- Al9 Ta2 Ti1 (Fmmm, #69): MACE-MPA-0 (machine-learned potential) formation energy -0.4 eV/atom
- Ta3Mo (P4/mmm): CHGNet 0.3.0 (machine-learned potential) shear modulus (Hill average) 26.64 GPa, Young's modulus (Hill average) 76.42 GPa, elastic constant C11 229.9 GPa, elastic constant C12 181.5 GPa, elastic constant C13 175.6 GPa, elastic constant C33 224.7 GPa
- Ba2RhNbO6 (Fm-3m): r2SCAN energy given off on taking up CO2 1.39 eV per molecule, mass that the first step takes up as CO2 11.7 %
- Al2 C1 La1 Os2 (P4/mmm, #123): r2SCAN formation energy -0.3 eV/atom
- Al1 H2 O4 Rh1 (Pm, #6): r2SCAN+rVV10 magnetic moment 0.0 μB/atom
- Sr2BiTaO6 (C2/m): DD-r2SCANH with spin-orbit coupling excess of the least direct gap over the band gap by DD-r2SCANH 0.17 eV
- S1 Se1 Ti1 (P-3m1, #164), two-dimensional structure, 3 layers: PET-MAD-S 1.6 (machine-learned potential) (remark: doubtful: it includes the strain energy of another functional's geometry) cleavage energy 0.0 J/m2
- Li1 N1 O1 Si1 (R3m, #160): HSE06 theoretical band gap 5.8 eV
- Bi3 I2 O4 Tl1 (Amm2, #38): at 0 K, r2SCAN largest clamped Pockels coefficient r 10.79 pm/V, clamped n³r in the best direction 161.5 pm/V, largest clamped n³r over the permittivity along the field 4.55 pm/V
- In5Te6Cl3 (Pm): r2SCAN+rVV10 density-of-states mass of the electrons 0.31 mₑ, electron mass in the lightest direction 0.18 mₑ, electron mass in the heaviest direction 0.61 mₑ, electrons' distance to the next band at their edge 0.40 eV, density-of-states mass of the holes 3.17 mₑ, hole mass in the lightest direction 0.32 mₑ
- rock-salt YS (Fm-3m): r2SCAN volume 21 Å³/atom [expt.: volume = 20.65 Å³/atom (diffraction)]
- Mo2In9S4 (P-3m1), wavelength: 633, thickness: 10: r2SCAN+rVV10 least plasma energy over polarisations 1.03 eV, reflectance at 633 nm 82 %, plasmonic quality −ε1/ε2 at 633 nm 1.65, lightness L* 89, redness a* 5, yellowness b* 4
- Li2 Nb1 O7 Sr1 Ta1 (I4mm, #107), 1 + 1 superlattice: HSE06@PBE theoretical band gap 3.5 eV
- SrMg2N2 (P-3m1), -1.6% uniaxial strain along [11-20]: PBEsol mean transverse strain 0.371 %
- Ba1 F6 Ni1 (R-3m, #166): r2SCAN bulk modulus 59 GPa
- I8 La8 Sb3 (P-3m1, #164): r2SCAN density 5.22 g/cm³, energy above competing phases 28 meV/atom, cohesive energy 4.14 eV/atom, states at Fermi level 0.35 per eV per atom
- Ti3Co2NiSiGe2 (Pm): SevenNet-0 (machine-learned potential) bulk modulus 165 GPa
- As1 S1 U2 (R-3m, #166): r2SCAN volume 24 Å³/atom
- Ag1 As1 Se2 (P2<sub>1</sub>/c, #14): HSE06 theoretical least direct gap 0.82 eV [expt.: Ag1 As1 Se2 (rocksalt (B1), Fm-3m): band gap = 0.9 eV]
- Ag1 Pt2 Ti1 (P-6m2, #187), on the lattice of TiAgAl2: vdW-DF2 density of states within about 0.2 eV of the Fermi level 0.793 states/eV per atom, mean Fermi velocity 4.397 10⁵ m/s, spin polarisation near the Fermi level -11.19 %, largest spin moment on one atom 0.381 μB
- As2 Ga4 P1 Sb1 (I-42m, #121): HSE06 theoretical band gap 1.3 eV
- Hg2 Mg1 (I4/mmm, #139): r2SCAN formation energy -0.1 eV/atom [expt.: formation enthalpy = -60.5 kJ/mol, or -0.209 eV/atom (298 K, Knudsen effusion mass spectrometry)]
- D022 TaNi<sub>3</sub> (I4/mmm, #139): PBEsol bulk modulus 246 GPa
- BeSiO3 (Aem2): PBEsol, at 300 K with vibrations volume at 300 K with vibrations by PBEsol 10.71 Å³ per atom